DFT results

At the DFT-HSE06 level, NbSbP2O10 [P4mm, No. 99] (-1.6% biaxial strain in the (001) plane) shows a theoretical E_g (direct) of 3.777 eV.

According to DFT-r2SCAN, Nb5SnB2 [I4/mcm] has an interband ε_2 at 0.5 eV of 50, an interband ε_2 at 0.75 eV of 48, an interband ε_2 at 1 eV of 38, an interband ε_2 at 1.25 eV of 32, an interband ε_2 at 1.5 eV of 31 and an interband ε_2 at 2 eV of 22.

At the r2SCAN+rVV10 shifted to the HSE06 gap level, Ba3AsOCl [P2_1/m, No. 11] shows a theoretical excess of the optical onset over the energy gap of 0.00 eV, an energy at which direct absorption first reaches 10 per micrometre of 2.90 eV, a coefficient of direct absorption for 589 nm light of 0.00 per μm and an ideal solar conversion efficiency of a 0.5 micron thick PV cell without phonon-assisted absorption of 19.4 %.

According to HLE16, Sn3Si2GeN8 [Cm, No. 8] has a hole effective mass (harmonic mean over directions) of 0.830 mₑ.

At the DFT-r2SCAN level, Ba2SrIn2 [P-3m1] shows an interband ε_2 at 3 eV of 6.2 and an interband ε_2 at 5 eV of 3.2.

At the DFT-r2SCAN level, K3Lu(PO4)2 [P21/m] shows a shear modulus G of 34.7 GPa, a Young's modulus of elasticity of 84.9 GPa, a Poisson ratio (ν) of 0.22, a crystal density of 3.96 g/cm³, a bulk modulus (K) of 47.3 GPa and an A^U of 1.0.

At the r2SCAN+rVV10 level, the (100) face of AlBa2SbS5 [Pnma, No. 62] shows a specific surface energy of 0.5 J/m².

At the strained cells' levels (r2SCAN, without spin-orbit coupling) level, SbAsTe3 [R3m, No. 160] (temperature: 600, bands: hse06, carriers: holes, doping: 19) shows a hole deformation potential of 3.8 eV.

At the DFT-r2SCAN level, AlCuNiZr [P6_3mc, No. 186] shows a m(Ni) of 0.11 μ_B.

According to DFT-HSE06, the (110) face of Li2NaSb [Fm-3m, No. 225] (12.0 Å film) has a specific surface energy of 0.5 J/m².

In the lab, FeB (Pnma) shows an ordered moment of 1.1 μB (for Fe, 4 K, magnetisation). According to DFT-r2SCAN, FeB [I41/amd] has a m(Fe) of 2.19 μ_B and a m(B) of -0.04 μ_B.

According to DFT-PBE, spinel-type K2HgC4N4 has a bulk elastic modulus of 15 GPa.

At the DD-RSH-CAM level, a H interstitial in Be2ZnS3 [Fdd2, No. 43] shows a (-1/+1) level relative to the valence band maximum of 2.69 eV and a (-1/+1) level's depth below the conduction band minimum of 1.99 eV.

Measurements on ReCsO4 (orthorhombic H0_4, Pnma) find a density of 4.99 g/cm³. At the PBE0 level, ReCsO4 [F-43m, No. 216] shows a theoretical direct band gap of 7.11 eV, a crystal density of 4.11 g/cm³ and an energy relative to competing phases of 89 meV atom⁻¹.

At the DFT-PBEsol level, Ga2S2Te [I41md] (+1.5% biaxial strain in the (110) plane, other dimensions held) shows a lowest optical-branch frequency at the BZ center (negative for an imaginary mode) of 44.16 cm⁻¹, a direction-averaged optical dielectric constant of 6.591 and an orientationally averaged refractive index in the long-wavelength limit of 2.567.

According to DFT-HSE06, Rb3AlO3 [C2/m] has a theoretical direct band gap of 4.29 eV and a theoretical energy gap including spin-orbit interaction of 4.29 eV.